Calculated properties

Compound & Symmetry & Case & Theory & Remark & Result & experiment \\
\hline
InLa4RbTe4 & C2/m, #12 & - & r2SCAN+rVV10 & - & volume 36.7 Å³ per atom & - \\
barium digermanide & P-3m1, #164 & - & r2SCAN meta-GGA & - & volume 27.9 Å³ per atom & BaGe2 (I41/amd): volume 27.76 Å³/atom (diffraction) \\
MgGeP2(110)/CdSiAs2(110) heterojunction, coincidence cell 2 & - & - & r2SCAN+rVV10 & this method missed its lab check & valence offset (film less substrate) -0.41 eV; conduction offset (film less substrate) 0.16 eV & - \\
Sc8Te & I4/mmm, #139 & - & r2SCAN meta-GGA & - & mean interband ε2 from 800 to 2500 nm 36 & - \\
GeN2Sr2 & Cmce, #64 & - & HSE06 with spin–orbit coupling & - & undoped Seebeck coefficient with scattering by density of states (300 K) 53 μV/K; undoped Seebeck coefficient with scattering by density of states (600 K) 37 μV/K; undoped Seebeck coefficient with scattering by density of states (900 K) 23 μV/K & - \\
Y7Ru2Se2 & Imm2 & - & r2SCAN meta-GGA & - & resistivity times mean free path along worst axis 86.8 ×10⁻¹⁶ Ω m²; spin polarisation of current -29 % & - \\
MgSSeZn & Pna21, #33 & - & r2SCAN meta-GGA & - & static dielectric constant 7.7 & - \\
Sr2NiIr3Sn4 & P-4m2 & - & r2SCAN meta-GGA & - & plasma frequency 3.63 eV; rms Fermi velocity 3.99 ×10⁵ m/s; resistivity times mean free path 16.4 ×10⁻¹⁶ Ω m²; lowest plasma frequency 2.00 eV; highest plasma frequency 4.21 eV; resistivity times mean free path along best axis 12.3 ×10⁻¹⁶ Ω m² & - \\
neodymium chromate(V) & I41/amd, #141 & - & r2SCAN+U and HSE06 & has imaginary modes & electronic permittivity 3.93; refractive index 1.98; birefringence 0.185; reflectance below the gap 0.109; electronic polarisability 10.1 Å³ per formula unit; highest polar longitudinal frequency 966 cm-1 & - \\
As4Se3Te3 & Cm & - & HSE06+D3 & - & volume 25.6 Å³ per atom & - \\
AlVZr & Amm2, #38 & - & r2SCAN meta-GGA & - & theoretical band gap 0.00 eV & - \\
HgSTe2Zn2 & Imm2, #44 & - & DFT (PBEsol) & - & elastic Debye temperature 200.9 K & - \\
CN5Ti6 & C2/m, #12 & - & r2SCAN meta-GGA & - & volume 9.6 Å³ per atom & - \\
AlSc2 & P63/mmc, #194 & - & r2SCAN meta-GGA & - & percent change of axes for 1 percent of volume (a) 0.31; percent change of axes for 1 percent of volume (c) 0.38 & - \\
Bi2Sb2Sr5 & Cmce, #64 & - & r2SCAN+rVV10 & - & bulk over shear modulus 1.87; longitudinal sound speed 3.24 km/s; transverse sound speed 1.81 km/s; mean sound speed 2.02 km/s; Debye temperature 182 K; minimum lattice thermal conductivity 0.35 W/(m K) & - \\
GeO6Te2 & P21/c, #14 & Te antisite on the Ge site (Te_Ge) & HSE06 hybrid DFT & further charges may be stable & transition level above valence band (+2/0) 2.69 eV; transition level below conduction band (+2/0) 2.69 eV & - \\
Ag6BaGa2 & P4/mmm, #123 & - & r2SCAN meta-GGA & - & quadrupole coupling size (Ga) 2.98 MHz; highest NQR line (Ga) 1.49 MHz & - \\
beta1-AlCu3 & Fm-3m, #225 & - & r2SCAN meta-GGA & - & mean linear thermal expansion at 300 K 16.2 ppm/K; mean linear thermal expansion from 300 to 1000 K 17.0 ppm/K; fully quasi harmonic thermal expansion at 300 K 18.0 ppm/K; mean Gruneisen parameter at 300 K 2.24; thermal pressure at 300 K 7.1 MPa/K; zero point swelling 0.63 % of volume & - \\
O6Se2V & P21/c, #14 & - & r2SCAN+U & - & gap slope with pressure 46.4 meV/GPa; theoretical gap slope with log volume -1.27 eV; theoretical least direct gap slope with log volume -1.62 eV; log moment slope with log volume 0.10; hydrostatic bulk modulus 27.4 GPa & - \\
orthorhombic SrSnO3 & Pnma & - & r2SCAN meta-GGA & - & formation energy -2.48 eV per atom & - \\
AuNb8 & I4/mmm, #139 & - & SevenNet-0 (machine-learned potential) & - & volume 18.3 Å³ per atom & - \\
CaCl2N2 & C2/m, #12 & - & r2SCAN+D3(BJ) & - & lowest optical phonon at the zone centre (negative if imaginary) 34.68 cm⁻¹ & - \\
anti-CdCl2-type Cs2O & R-3m & - & r2SCAN and r2SCAN+rVV10 & - & electronic permittivity 4.10; ionic permittivity 6.73; refractive index 2.03; birefringence 0.083; reflectance below the gap 0.115; electronic polarisability 11.6 Å³ per formula unit & - \\
B2LuRu & Pnma, #62 & - & r2SCAN meta-GGA & - & reflectance (450 nm) 41 %; reflectance (550 nm) 52 %; reflectance (633 nm) 51 %; reflectance (650 nm) 51 % & - \\
BeGeAs2 & I-42d & C on As's site & r2SCAN with HSE06 band edges & - & transition level above valence band (0/-1) 0.04 eV; transition level below conduction band (0/-1) 1.26 eV & - \\
Ba4Na2O11W2 & Amm2, #38 & - & r2SCAN meta-GGA & - & electron effective mass 2.30 electron masses & - \\
As4W3 & I4/mmm, #139 & - & r2SCAN meta-GGA & - & lowest optical phonon at the zone centre (negative if imaginary) 32.64 cm⁻¹ & - \\
Zr2ON2 & P1 & - & r2SCAN meta-GGA & - & bulk modulus 212 GPa & - \\
AsLaZr & P4/nmm, #129 & - & HSE06 hybrid DFT & without LO-TO splitting & highest zone-center phonon 253 cm⁻¹ & - \\
O9Sr4Ta2 & P63/m, #176 & - & r2SCAN with HSE06 band edges & only lower bounds & n type limit below conduction band 0.74 eV & - \\
lithium hexafluorohafnate & P-31m, #162 & native Hf interstitial (Hf_i) & HSE06 hybrid DFT & - & transition level above valence band (+1/0) 8.02 eV; transition level below conduction band (+1/0) 1.89 eV; transition level above valence band (0/-1) 8.56 eV; transition level below conduction band (0/-1) 1.35 eV; transition level above valence band (-1/-2) 9.33 eV; transition level below conduction band (-1/-2) 0.57 eV & - \\
As2AuO7Sc & C2, #5 & - & r2SCAN meta-GGA & - & volume 13.3 Å³ per atom & - \\